First-principles data

NaGa2 (Imma)
functional: PBEsol, harmonic
PBEsol first phonon gap edge ratio (upper/lower, 1 if gapless): 1
zero-point vibrational energy calculated with PBEsol: 24.4 meV atom⁻¹
vibrational contribution to the entropy at T = 298 K from DFT-PBEsol: 116.7 J/(mol K)

LiTlO2 (Pmc21)
functional: PBEsol, harmonic
PBEsol first phonon gap edge ratio (upper/lower, 1 if gapless): 1.39
zero-point vibrational energy calculated with PBEsol: 57.4 meV atom⁻¹
vibrational contribution to the entropy at T = 298 K from DFT-PBEsol: 97.6 J/(mol K)
vibrational heat capacity at 298 K from PBEsol harmonic phonon calculations: 80.4 J/(mol K)

Na2ZnGaH2 (R3m)
functional: PBEsol, harmonic
PBEsol first phonon gap edge ratio (upper/lower, 1 if gapless): 1.11
zero-point vibrational energy calculated with PBEsol: 65.3 meV atom⁻¹
vibrational contribution to the entropy at T = 298 K from DFT-PBEsol: 162.6 J/(mol K)

TbB2C2 (P4/mbm), element: Tb
functional: PBEsol, harmonic
PBEsol first phonon gap edge ratio (upper/lower, 1 if gapless): 1.36
zero-point vibrational energy calculated with PBEsol: 108.8 meV atom⁻¹
vibrational contribution to the entropy at T = 298 K from DFT-PBEsol: 66.5 J/(mol K)
average Tb vibrational frequency (PBEsol): 125 1/cm
PBEsol ⟨F⟩ of Tb: 164 N/m
DFT-PBEsol per-axis ⟨u²⟩^(1/2) of Tb at T = 0 K: 0.030 Å

LiAgTe (F-43m), element: Ag
functional: PBEsol, harmonic
PBEsol first phonon gap edge ratio (upper/lower, 1 if gapless): 1.23
zero-point vibrational energy calculated with PBEsol: 25.9 meV atom⁻¹
vibrational contribution to the entropy at T = 298 K from DFT-PBEsol: 124.8 J/(mol K)
vibrational heat capacity at 298 K from PBEsol harmonic phonon calculations: 71.1 J/(mol K)
average Ag vibrational frequency (PBEsol): 72 1/cm
DFT-PBEsol per-axis ⟨u²⟩^(1/2) of Ag at T = 298 K: 0.169 Å

KMgInAs2 (I-4m2), element: K
functional: PBEsol, harmonic
PBEsol first phonon gap edge ratio (upper/lower, 1 if gapless): 1.07
zero-point vibrational energy calculated with PBEsol: 25.4 meV atom⁻¹
vibrational contribution to the entropy at T = 298 K from DFT-PBEsol: 200.0 J/(mol K)
average K vibrational frequency (PBEsol): 75 1/cm
PBEsol ⟨F⟩ of K: 14 N/m

Sm2B3C2 (Cmmm)
functional: PBEsol, harmonic
PBEsol first phonon gap edge ratio (upper/lower, 1 if gapless): 1.3
zero-point vibrational energy calculated with PBEsol: 85.6 meV atom⁻¹
vibrational contribution to the entropy at T = 298 K from DFT-PBEsol: 123.2 J/(mol K)
vibrational heat capacity at 298 K from PBEsol harmonic phonon calculations: 121.1 J/(mol K)

BaTaO3 (Pm-3m), element: O
functional: PBEsol, harmonic
PBEsol first phonon gap edge ratio (upper/lower, 1 if gapless): 1.26
zero-point vibrational energy calculated with PBEsol: 56.8 meV atom⁻¹
vibrational contribution to the entropy at T = 298 K from DFT-PBEsol: 115.5 J/(mol K)
vibrational heat capacity at 298 K from PBEsol harmonic phonon calculations: 101.5 J/(mol K)
average O vibrational frequency (PBEsol): 414 1/cm
DFT-PBEsol per-axis ⟨u²⟩^(1/2) of O at T = 298 K: 0.074 Å

Mg2OsH6 (Fm-3m), element: H
functional: PBEsol, harmonic
PBEsol first phonon gap edge ratio (upper/lower, 1 if gapless): 1.42
zero-point vibrational energy calculated with PBEsol: 147.5 meV atom⁻¹
vibrational contribution to the entropy at T = 298 K from DFT-PBEsol: 114.3 J/(mol K)
vibrational heat capacity at 298 K from PBEsol harmonic phonon calculations: 115.2 J/(mol K)
average H vibrational frequency (PBEsol): 1093 1/cm
DFT-PBEsol per-axis ⟨u²⟩^(1/2) of H at T = 298 K: 0.170 Å

FeNi2P2 (P-4m2)
functional: PBEsol, harmonic
PBEsol first phonon gap edge ratio (upper/lower, 1 if gapless): 1.24
zero-point vibrational energy calculated with PBEsol: 48.7 meV atom⁻¹
vibrational contribution to the entropy at T = 298 K from DFT-PBEsol: 120.0 J/(mol K)
vibrational heat capacity at 298 K from PBEsol harmonic phonon calculations: 107.5 J/(mol K)

LuCuO2 (R-3m), element: Cu
functional: PBEsol, harmonic
PBEsol first phonon gap edge ratio (upper/lower, 1 if gapless): 1.12
zero-point vibrational energy calculated with PBEsol: 54.3 meV atom⁻¹
vibrational contribution to the entropy at T = 298 K from DFT-PBEsol: 107.2 J/(mol K)
average Cu vibrational frequency (PBEsol): 154 1/cm
PBEsol ⟨F⟩ of Cu: 176 N/m
DFT-PBEsol per-axis ⟨u²⟩^(1/2) of Cu at T = 0 K: 0.0528 Å

Li2CrO4 (I-42d)
functional: PBEsol, harmonic
PBEsol first phonon gap edge ratio (upper/lower, 1 if gapless): 1.12
zero-point vibrational energy calculated with PBEsol: 77.0 meV atom⁻¹
vibrational contribution to the entropy at T = 298 K from DFT-PBEsol: 126.7 J/(mol K)
vibrational heat capacity at 298 K from PBEsol harmonic phonon calculations: 125.3 J/(mol K)

YCuSe2 (R3m), element: Cu
functional: PBEsol, harmonic
PBEsol first phonon gap edge ratio (upper/lower, 1 if gapless): 1.08
zero-point vibrational energy calculated with PBEsol: 25.2 meV atom⁻¹
vibrational contribution to the entropy at T = 298 K from DFT-PBEsol: 154.0 J/(mol K)
vibrational heat capacity at 298 K from PBEsol harmonic phonon calculations: 95.6 J/(mol K)
average Cu vibrational frequency (PBEsol): 113 1/cm
DFT-PBEsol per-axis ⟨u²⟩^(1/2) of Cu at T = 298 K: 0.133 Å

CaZr3As4 (Pm-3m), element: Zr
functional: PBEsol, harmonic
PBEsol first phonon gap edge ratio (upper/lower, 1 if gapless): 1.19
zero-point vibrational energy calculated with PBEsol: 31.2 meV atom⁻¹
vibrational contribution to the entropy at T = 298 K from DFT-PBEsol: 265.6 J/(mol K)
average Zr vibrational frequency (PBEsol): 129 1/cm
PBEsol ⟨F⟩ of Zr: 101 N/m
DFT-PBEsol per-axis ⟨u²⟩^(1/2) of Zr at T = 0 K: 0.0406 Å

RbSbCl6 (R-3), element: Rb
functional: PBEsol, harmonic
PBEsol first phonon gap edge ratio (upper/lower, 1 if gapless): 1.07
zero-point vibrational energy calculated with PBEsol: 27.2 meV atom⁻¹
vibrational contribution to the entropy at T = 298 K from DFT-PBEsol: 340.8 J/(mol K)
vibrational heat capacity at 298 K from PBEsol harmonic phonon calculations: 188.0 J/(mol K)
average Rb vibrational frequency (PBEsol): 44 1/cm

Si (P2/m)
functional: PBEsol, harmonic
PBEsol first phonon gap edge ratio (upper/lower, 1 if gapless): 1
zero-point vibrational energy calculated with PBEsol: 59.0 meV atom⁻¹
vibrational contribution to the entropy at T = 298 K from DFT-PBEsol: 20.6 J/(mol K)
vibrational heat capacity at 298 K from PBEsol harmonic phonon calculations: 20.1 J/(mol K)
expt.: Si (Fd-3m): standard entropy 18.8 J/(mol K) (298.15 K, evaluated compilation), heat capacity 20 J/(mol K) (300 K)

Au2TlPb3 (P-4m2)
functional: PBEsol, harmonic
PBEsol first phonon gap edge ratio (upper/lower, 1 if gapless): 1
zero-point vibrational energy calculated with PBEsol: 12.0 meV atom⁻¹
vibrational contribution to the entropy at T = 298 K from DFT-PBEsol: 342.0 J/(mol K)

2H-PbI2 (P-3m1)
functional: PBEsol, harmonic
PBEsol first phonon gap edge ratio (upper/lower, 1 if gapless): 1.35
zero-point vibrational energy calculated with PBEsol: 11.7 meV atom⁻¹
vibrational contribution to the entropy at T = 298 K from DFT-PBEsol: 174.9 J/(mol K)
expt.: standard entropy 175 J/(mol K) (298.15 K, evaluated compilation)

TbTl9 (Cmmm)
functional: PBEsol, harmonic
PBEsol first phonon gap edge ratio (upper/lower, 1 if gapless): 1
zero-point vibrational energy calculated with PBEsol: 10.2 meV atom⁻¹
vibrational contribution to the entropy at T = 298 K from DFT-PBEsol: 607 J/(mol K)

LaLuCu2 (Fm-3m)
functional: PBEsol, harmonic
PBEsol first phonon gap edge ratio (upper/lower, 1 if gapless): 1
zero-point vibrational energy calculated with PBEsol: 16.0 meV atom⁻¹
vibrational contribution to the entropy at T = 298 K from DFT-PBEsol: 196.0 J/(mol K)

ThOF2 (P21/m), element: Th
functional: PBEsol, harmonic
PBEsol first phonon gap edge ratio (upper/lower, 1 if gapless): 1
zero-point vibrational energy calculated with PBEsol: 50.2 meV atom⁻¹
vibrational contribution to the entropy at T = 298 K from DFT-PBEsol: 97.6 J/(mol K)
vibrational heat capacity at 298 K from PBEsol harmonic phonon calculations: 84.8 J/(mol K)
average Th vibrational frequency (PBEsol): 131 1/cm
DFT-PBEsol per-axis ⟨u²⟩^(1/2) of Th at T = 298 K: 0.076 Å

CsHg (R-3m)
functional: PBEsol, harmonic
PBEsol first phonon gap edge ratio (upper/lower, 1 if gapless): 1
zero-point vibrational energy calculated with PBEsol: 7.9 meV atom⁻¹
vibrational contribution to the entropy at T = 298 K from DFT-PBEsol: 134.0 J/(mol K)
vibrational heat capacity at 298 K from PBEsol harmonic phonon calculations: 49.6 J/(mol K)

CsCdSb (P-6m2), element: Cs
functional: PBEsol, harmonic
PBEsol first phonon gap edge ratio (upper/lower, 1 if gapless): 1
zero-point vibrational energy calculated with PBEsol: 14.5 meV atom⁻¹
vibrational contribution to the entropy at T = 298 K from DFT-PBEsol: 161.1 J/(mol K)
average Cs vibrational frequency (PBEsol): 49 1/cm
PBEsol ⟨F⟩ of Cs: 20 N/m
DFT-PBEsol per-axis ⟨u²⟩^(1/2) of Cs at T = 0 K: 0.0526 Å

B4 MgS
functional: PBEsol, harmonic
PBEsol first phonon gap edge ratio (upper/lower, 1 if gapless): 1.08
zero-point vibrational energy calculated with PBEsol: 45.0 meV atom⁻¹
vibrational contribution to the entropy at T = 298 K from DFT-PBEsol: 52.2 J/(mol K)
expt.: MgS (Fm-3m): standard entropy 12.03 cal/(mol K) (298 K)